r2SCAN+U and HSE06 run on TaMoO₅ (space group C2/c) (remark: has imaginary modes) finished: electronic permittivity = 5.95, refractive index = 2.44, birefringence = 0.454, reflectance below the gap = 0.175, electronic polarisability = 12.6 Å³ per formula unit, highest polar longitudinal frequency = 985 cm-1
DFT-HSE06 run on K₃BAs₂ (space group C2/c) finished: electronic permittivity = 4.36, refractive index = 2.09, birefringence = 0.537, reflectance below the gap = 0.124, electronic polarisability = 22.9 Å³ per formula unit
r2SCAN+U and HSE06 run on BaMnFeF₇ (space group P2₁/c) finished: electronic permittivity = 2.51, ionic permittivity = 8.20, refractive index = 1.58, birefringence = 0.021, reflectance below the gap = 0.051, electronic polarisability = 11.0 Å³ per formula unit
DFT-HSE06 run on Ga5P3Se2S (space group Pmm2) finished: electronic permittivity = 7.46, refractive index = 2.73, birefringence = 0.041, reflectance below the gap = 0.215, electronic polarisability = 39.4 Å³ per formula unit
DFT-r2SCAN run on MgMoO4 (space group I41/amd) (remark: has imaginary modes) finished: electronic permittivity = 3.38, refractive index = 1.84, birefringence = 0.043, reflectance below the gap = 0.087, electronic polarisability = 7.93 Å³ per formula unit, highest polar longitudinal frequency = 973 cm-1 [lab value: MgMoO4 (C2/m): refractive index = 1.83 (powder, at 589 nm, middle principal value, grain immersion in white light)]
DFT-HSE06 run on Ba₅SrS₆ (space group C2/m) finished: electronic permittivity = 4.29, refractive index = 2.07, birefringence = 0.001, reflectance below the gap = 0.122, electronic polarisability = 47.5 Å³ per formula unit
DFT-r2SCAN run on orthorhombic InVO₄ finished: electronic permittivity = 3.86, ionic permittivity = 5.03, refractive index = 1.97, birefringence = 0.074, reflectance below the gap = 0.106, electronic polarisability = 9.48 Å³ per formula unit
r2SCAN+U and PBEsol+U run on SrMoSiO₅ (space group C2/c) finished: electronic permittivity = 6.28, ionic permittivity = 11.4, refractive index = 2.51, birefringence = 1.364, reflectance below the gap = 0.184, electronic polarisability = 15.6 Å³ per formula unit
HSEsol run on Zn₄Te₃S (space group Pmn2₁) finished: electronic permittivity = 6.89, lowest optical vibration at Γ = 46 cm⁻¹, highest vibration at Γ, with the longitudinal shift = 318 cm⁻¹
DFT-HSE06 run on La₂W₃O₁₂ (space group C2/c) finished: electronic permittivity = 3.54, refractive index = 1.88, birefringence = 0.041, reflectance below the gap = 0.094, electronic polarisability = 28.3 Å³ per formula unit
DFT-HSE06 run on RuPS (space group P21/c) finished: electronic permittivity = 14.9, refractive index = 3.86, birefringence = 0.225, reflectance below the gap = 0.346, electronic polarisability = 8.85 Å³ per formula unit
DFT-HSE06 run on ZnSiP (space group C2/m) finished: electronic permittivity = 10.4, refractive index = 3.22, birefringence = 0.243, reflectance below the gap = 0.277, electronic polarisability = 10.4 Å³ per formula unit
DFT-HSE06 run on BaCa₂SbAs (space group P4mm) finished: electronic permittivity = 6.09, refractive index = 2.47, birefringence = 0.105, reflectance below the gap = 0.179, electronic polarisability = 29.6 Å³ per formula unit
DFT-r2SCAN run on LuSF (space group R3̄m) finished: electronic permittivity = 4.60, ionic permittivity = 8.95, refractive index = 2.14, birefringence = 0.016, reflectance below the gap = 0.133, electronic polarisability = 7.15 Å³ per formula unit
DFT-HSE06 run on W₃Te₄Se₂ (space group P6̄m2) finished: electronic permittivity = 12.4, refractive index = 3.52, birefringence = 1.485, reflectance below the gap = 0.311, electronic polarisability = 42.0 Å³ per formula unit
DFT-r2SCAN run on BaHg2O2Cl2 (space group P4/mbm) finished: electronic permittivity = 4.05, ionic permittivity = 8.00, refractive index = 2.01, birefringence = 0.060, reflectance below the gap = 0.113, electronic polarisability = 18.5 Å³ per formula unit
DFT-HSE06 run on Na2SO4 (space group Cmcm) finished: electronic permittivity = 2.18, refractive index = 1.48, birefringence = 0.002, reflectance below the gap = 0.037, electronic polarisability = 5.82 Å³ per formula unit [lab value: Na2SO4 (Fddd): refractive index = 1.485 (at 589 nm); Na2SO4 (thenardite, Fddd): size of the birefringence = 0.015 (single crystal, at 589 nm)]
DFT-HSE06 run on CsCrV₂O₇ (space group P2/c) finished: electronic permittivity = 4.12, refractive index = 2.03, birefringence = 0.243, reflectance below the gap = 0.116, electronic polarisability = 17.9 Å³ per formula unit
r2SCAN and r2SCAN+rVV10 run on LiBrO₄·3H₂O (space group P6₃mc) finished: electronic permittivity = 2.46, ionic permittivity = 2.94, refractive index = 1.57, birefringence = 0.052, reflectance below the gap = 0.049, electronic polarisability = 10.7 Å³ per formula unit
r2SCAN and r2SCAN+rVV10 run on PdGeSeS₂ (space group C2/m) finished: electronic permittivity = 7.63, ionic permittivity = 1.05, refractive index = 2.76, birefringence = 0.714, reflectance below the gap = 0.219, electronic polarisability = 18.4 Å³ per formula unit
DFT-HSE06 run on Hg2CdS3 (space group Cmc21) finished: electronic permittivity = 6.67, refractive index = 2.58, birefringence = 0.015, reflectance below the gap = 0.195, electronic polarisability = 23.8 Å³ per formula unit
DFT-HSE06 run on Sr₂CaIrO₆ (space group I4/m) finished: electronic permittivity = 4.84, refractive index = 2.20, birefringence = 0.009, reflectance below the gap = 0.140, electronic polarisability = 18.4 Å³ per formula unit
DFT-HSE06 run on GeS (space group P2₁/m) finished: electronic permittivity = 12.1, refractive index = 3.48, birefringence = 1.368, reflectance below the gap = 0.307, electronic polarisability = 8.11 Å³ per formula unit [lab value: GeS (Pnma): electronic permittivity = 14.8 (along c), refractive index = 3.5 (single crystal, 298 K, zero-frequency limit, electronic part only)]
r2SCAN0 run on Sr2Hf7O16 (space group R-3) finished: electronic permittivity = 3.84, lowest optical vibration at Γ = 100 cm⁻¹, highest vibration at Γ, with the longitudinal shift = 812 cm⁻¹